Computed values

1. Ca3Al2(SeO3)6 (R-3c), at 600 K: r²SCAN cubic force at classical thermal amplitudes (% of harmonic) 21, percentage contribution of four-phonon processes to the scattering of heat-carrying phonons 7, percentage contribution of tunneling to thermal conductivity 32
2. Cs2ZnF4 (I4/mmm): a hybrid's calculation of manganese's light (HSE06 ΔSCF on r2SCAN+U's structure, scaled to measurement) photon energy of Mn(II) emission 2.109 eV